DFT results

We ran r2SCAN on SrSnSiS4 in P21/m (remark: has imaginary modes; without LO-TO splitting) and found that its maximum zone-center phonon frequency (no LO-TO splitting) is 568 cm⁻¹. When GaZn₂AgO₄ in I4̄2m is calculated with r2SCAN (remark: without LO-TO splitting), the maximum zone-center phonon frequency (no LO-TO splitting) is 651 cm⁻¹. When Ge₂Sb₂Te₅ in Cm is calculated with r2SCAN+rVV10 (remark: has imaginary modes; without LO-TO splitting), the maximum zone-center phonon frequency (no LO-TO splitting) is 166 cm⁻¹. Experimentally, Ge2Sb2Te5 (alloy, P-3m1) has a highest zone-centre phonon of 173.4 cm⁻¹ (Raman scattering at 633 nm). When Ag₂BeSiTe₄ in I4̄ is calculated with PBEsol (remark: without LO-TO splitting), the maximum zone-center phonon frequency (no LO-TO splitting) is 445 cm⁻¹. When CdNaPO₄ in Pnma is calculated with r2SCAN (remark: without LO-TO splitting), the maximum zone-center phonon frequency (no LO-TO splitting) is 1112 cm⁻¹. We ran SevenNet-l3i5 (machine-learned potential) on ordered GaP₀.₅As₀.₂₅Sb₀.₂₅ in P3m1 (remark: without LO-TO splitting) and found that its maximum zone-center phonon frequency (no LO-TO splitting) is 331 cm⁻¹. We ran r2SCAN+rVV10 on MoTlOCl4 in C2 (remark: without LO-TO splitting) and found that its maximum zone-center phonon frequency (no LO-TO splitting) is 885 cm⁻¹. We ran HSE06 on Al₅InP₆ in R3 (remark: without LO-TO splitting) and found that its maximum zone-center phonon frequency (no LO-TO splitting) is 448 cm⁻¹. When NaBC in P6₃/mmc is calculated with LDA (remark: without LO-TO splitting), the maximum zone-center phonon frequency (no LO-TO splitting) is 1093 cm⁻¹. When In₂Na₂OSe₃ in C2 (on the lattice of Na2Ga2OSe3) is calculated with MACE-MPA-0+D3(BJ) (machine-learned potential) (remark: without LO-TO splitting), the maximum zone-center phonon frequency (no LO-TO splitting) is 566 cm⁻¹. When Ba₆Te₃SeS₂ in C2/m is calculated with r2SCAN+rVV10 (remark: without LO-TO splitting), the maximum zone-center phonon frequency (no LO-TO splitting) is 171 cm⁻¹. When VBiO₄ in I4₁/a (on the lattice of YVO4) is calculated with SevenNet-0 (machine-learned potential) (remark: without LO-TO splitting), the maximum zone-center phonon frequency (no LO-TO splitting) is 773 cm⁻¹. Experiment gives unstrained VBiO4 (monoclinic scheelite (clinobisvanite), C2/c) a highest zone-centre phonon of 826 cm⁻¹ (powder, Raman spectroscopy).